## rock-salt potassium bromide (Fm-3m, #225)
DFT (r2SCAN) results
volume: 36.1 Å3/atom
experiment: volume 35.69 Å³/atom (diffraction)

## ordered Cs0.5Na2.5P (Immm, #71)
LAK results
ρ: 2.10 g/cm³
energy above the convex hull of competing phases: 16 meV atom⁻¹

## ditantalum pentoxide (Ta2O5) (Cmmm, #65), ε_biax = -1.6% in the (001) plane
DFT-PBEsol results
computed direct band gap: 2.752 eV
experiment: unstrained Ta2O5 (Amm2): band gap 4.0 eV (powder, diffuse reflectance)

## ordered Hg0.5Zn0.5S (P3m1, #156)
PET-MAD-S 1.6 (machine-learned potential) results
Voigt–Reuss–Hill shear modulus: 20.31 GPa
Young's modulus E in the Hill approximation: 54.99 GPa
c11: 85.69 GPa
c12: 48.62 GPa
c13: 44.81 GPa
c33: 122.1 GPa